{"compound": "PtCa3N", "space_group": "No. 62", "method": "r²SCAN", "N(EF) [per eV per atom]": 0.52}
{"compound": "Ag4Mg3Ca", "space_group": "No. 123", "method": "r²SCAN", "plasma frequency ωp [eV]": 6.80, "root mean square (RMS) electron velocity on the Fermi surface [×10⁵ m/s]": 10.1, "resistivity–mean free path product (ρλ) [×10⁻¹⁶ Ω m²]": 11.1, "smallest principal plasma frequency [eV]": 6.75, "ħω_p (max) [eV]": 6.82, "product of bulk resistivity and mean free path (ρ0λ) along the optimal axis [×10⁻¹⁶ Ω m²]": 11.1}
{"compound": "Bi2Eu3S4F4", "space_group": "No. 139", "method": "r²SCAN+rVV10", "net spin moment [μ_B/atom]": 1.6, "experiment": "saturation moment per atom = 1.291 μB (polycrystal, saturation value of a Brillouin fit to M(H) at 5 K)"}
{"compound": "InOAt", "space_group": "No. 59", "method": "r²SCAN+rVV10", "a-axis electron effective mass [m_0]": 0.11, "electron mass parallel to the c-axis [m_0]": 0.15, "effective electron mass in the b direction [m_0]": 0.20}
{"compound": "BiCe2Cs3Se6", "space_group": "No. 12", "method": "HSE", "calculated minimum direct band gap [eV]": 3.32}
{"compound": "Zn2AgZr", "space_group": "No. 63", "method": "r²SCAN", "bare Drude plasma energy [eV]": 3.85, "lowest principal unscreened plasma frequency [eV]": 3.54, "lowest volume plasmon energy Ep [eV]": 13.50, "plasmonic quality factor −ε1/ε2 at 633 nm": 0.07, "solar absorptance of an opaque sample [%]": 42, "luminous transmittance of a 10 nm thick film [%]": 24}
{"compound": "ZnTaTi2", "space_group": "No. 123", "method": "r²SCAN", "plasma frequency ωp [eV]": 3.86, "root mean square (RMS) electron velocity on the Fermi surface [×10⁵ m/s]": 3.88, "resistivity–mean free path product (ρλ) [×10⁻¹⁶ Ω m²]": 13.2, "smallest principal plasma frequency [eV]": 3.67, "ħω_p (max) [eV]": 4.21, "product of bulk resistivity and mean free path (ρ0λ) along the optimal axis [×10⁻¹⁶ Ω m²]": 11.1}
{"compound": "TaScO4", "space_group": "No. 30", "system": "F dopant on an O site, site 4c at 0.19 0.21 0.29", "method": "r²SCAN with HSE06 band edges", "remark": "further charges may be stable", "photoluminescence linewidth at 300 K for recombination of a valence-band hole with the defect in charge state 0 [eV]": 0.66}
{"compound": "MoTaRbSeS3", "space_group": "No. 25", "method": "r²SCAN+rVV10", "elastic shear modulus [GPa]": 28, "Young's modulus of elasticity [GPa]": 72}
{"compound": "Rb3Au3Sb2", "space_group": "R-3m", "system": "electrons", "method": "r²SCAN + SOC", "thermoelectric power at 300 K and a carrier density of 1e+18 cm⁻³ [uV/K]": -371, "thermoelectric power at 300 K and a carrier density of 1e+19 cm⁻³ [uV/K]": -184, "thermoelectric power at 300 K and a carrier density of 1e+20 cm⁻³ [uV/K]": -69, "thermoelectric power at 300 K and a carrier density of 1e+21 cm⁻³ [uV/K]": -42}
{"compound": "CdCu2GeTe2Se2", "space_group": "No. 5", "method": "HSE", "volume per atom [Å³/atom]": 26}
{"compound": "Al2CuAg2", "space_group": "No. 107", "method": "GGA-PBEsol", "formation energy per atom [eV atom⁻¹]": -0.1}
{"compound": "MnIn2TeO8", "space_group": "No. 65", "method": "HSE", "calculated bandgap [eV]": 2.2}
{"compound": "cubic SnNb3", "method": "revPBE", "aggregate shear modulus [GPa]": 28.0, "tensile modulus (isotropic) [GPa]": 79.2, "polycrystalline Poisson's ratio ν": 0.416, "C11 [GPa]": 206, "C12 [GPa]": 134, "C13 [GPa]": 134, "experiment": "Young's modulus = 130 GPa (A15, polycrystal, 300 K, reacted layer, about 1-2 at.% Cu, slightly Sn-poor, vibrating reed), C11 = 253.8 GPa (single crystal, 300 K, 24.5 at.% Sn, ultrasonic), C12 = 112.4 GPa (A15, single crystal)"}
{"compound": "AlAgIrNb", "space_group": "No. 216", "method": "GGA-PBEsol", "formation energy per atom [eV atom⁻¹]": -0.3}
{"compound": "Ga2Ni2La", "space_group": "No. 139", "method": "r²SCAN", "N(EF) [per eV per atom]": 0.77}